We ran r2SCAN meta-GGA on Na3PaU2S6 (space group C2/m) and found that its hull distance is 15 meV atom⁻¹, its E$_{coh}$ is 4.93 eV atom⁻¹, its N(E$_{F}$) is 0.30 per eV per atom, its unrenormalised electronic heat capacity coefficient is 8.5 mJ/(mol K²), its ρ is 5.80 g/cc and its formation energy with SOC is -1.736 eV atom⁻¹.
We ran r2SCAN meta-GGA on Y$_{3}$PtIn$_{3}$Ge$_{2}$ (space group P-62m) and found that its hull distance is 12 meV atom⁻¹, its E$_{coh}$ is 4.52 eV atom⁻¹, its N(E$_{F}$) is 0.45 per eV per atom, its unrenormalised electronic heat capacity coefficient is 9.45 mJ/(mol K²), its ρ is 7.90 g/cc and its formation energy with SOC is -0.850 eV atom⁻¹.
When Te (space group R-3m) is calculated with r²SCAN+rVV10, the hull distance is 67 meV atom⁻¹, the E$_{coh}$ is 2.44 eV atom⁻¹, the N(E$_{F}$) is 0.54 per eV per atom, the unrenormalised electronic heat capacity coefficient is 1.28 mJ/(mol K²), the ρ is 6.65 g/cc and the formation energy with SOC is 0.061 eV atom⁻¹. Experiment gives Te (P3121) a cohesive energy of 197 kJ/mol (heat of atomisation). Experiment gives Te (amorphous) a formation enthalpy of 2.7 kcal/mol, or 0.117 eV/atom (298 K, amorphous precipitate). Experiment gives Te (hexagonal (trigonal symmetry), P3121) a density of 6.24 g/cm³ (298 K).
We ran r2SCAN meta-GGA on CuAu$_{6}$Zn$_{2}$ (space group C2/m) and found that its hull distance is 11 meV atom⁻¹, its E$_{coh}$ is 3.17 eV atom⁻¹, its N(E$_{F}$) is 0.24 per eV per atom, its unrenormalised electronic heat capacity coefficient is 5.04 mJ/(mol K²), its ρ is 15.74 g/cc and its formation energy with SOC is -0.137 eV atom⁻¹.
We ran r2SCAN meta-GGA on Ag$_{7}$Zn (space group Fm-3m) and found that its hull distance is 12 meV atom⁻¹, its E$_{coh}$ is 2.70 eV atom⁻¹, its N(E$_{F}$) is 0.29 per eV per atom, its unrenormalised electronic heat capacity coefficient is 5.52 mJ/(mol K²) and its ρ is 10.08 g/cc.
We ran r2SCAN meta-GGA on La$_{3}$HfPd$_{12}$ (space group P4/mmm) and found that its hull distance is 6 meV atom⁻¹, its E$_{coh}$ is 5.04 eV atom⁻¹, its N(E$_{F}$) is 0.21 per eV per atom, its unrenormalised electronic heat capacity coefficient is 8.0 mJ/(mol K²), its ρ is 10.9 g/cc and its formation energy with SOC is -0.826 eV atom⁻¹.
We ran r²SCAN+rVV10 on Ba$_{3}$Y$_{3}$MgSe$_{8}$ (space group R-3m) and found that its hull distance is 77 meV atom⁻¹, its E$_{coh}$ is 5.00 eV atom⁻¹, its N(E$_{F}$) is 0.21 per eV per atom, its unrenormalised electronic heat capacity coefficient is 7.5 mJ/(mol K²) and its ρ is 4.95 g/cc.
When Y2Fe2Si2C (space group C2/m) is calculated with r2SCAN meta-GGA, the hull distance is 0.0 meV atom⁻¹, the E$_{coh}$ is 5.55 eV atom⁻¹, the N(E$_{F}$) is 0.33 per eV per atom, the unrenormalised electronic heat capacity coefficient is 5.39 mJ/(mol K²) and the ρ is 5.41 g/cc. Measurements on Y2Fe2Si2C (C2/m) find a Sommerfeld coefficient of 16.31 mJ/(mol K²) (from 2 to 17 K, from the heat capacity).
We ran r2SCAN meta-GGA on Co$_{5}$Pt$_{6}$Cu (space group Cmmm) and found that its hull distance is 14 meV atom⁻¹, its E$_{coh}$ is 5.27 eV atom⁻¹, its N(E$_{F}$) is 0.67 per eV per atom, its unrenormalised electronic heat capacity coefficient is 19.0 mJ/(mol K²), its ρ is 15.74 g/cc and its formation energy with SOC is -0.122 eV atom⁻¹.
We ran r2SCAN meta-GGA on SrCuAu (space group P-6m2) and found that its hull distance is 63 meV atom⁻¹, its E$_{coh}$ is 3.52 eV atom⁻¹, its N(E$_{F}$) is 0.34 per eV per atom, its unrenormalised electronic heat capacity coefficient is 2.40 mJ/(mol K²), its ρ is 8.11 g/cc and its formation energy with SOC is -0.488 eV atom⁻¹.
We ran r2SCAN meta-GGA on BaAg$_{4}$Ga$_{2}$ (space group Cmmm) and found that its hull distance is 25 meV atom⁻¹, its E$_{coh}$ is 2.97 eV atom⁻¹, its N(E$_{F}$) is 0.37 per eV per atom, its unrenormalised electronic heat capacity coefficient is 6.02 mJ/(mol K²) and its ρ is 7.73 g/cc.
When Cu$_{2}$Au$_{3}$In (space group Cmmm) is calculated with r2SCAN meta-GGA, the hull distance is 46 meV atom⁻¹, the E$_{coh}$ is 3.49 eV atom⁻¹, the N(E$_{F}$) is 0.29 per eV per atom, the unrenormalised electronic heat capacity coefficient is 4.14 mJ/(mol K²), the ρ is 14.24 g/cc and the formation energy with SOC is -0.090 eV atom⁻¹.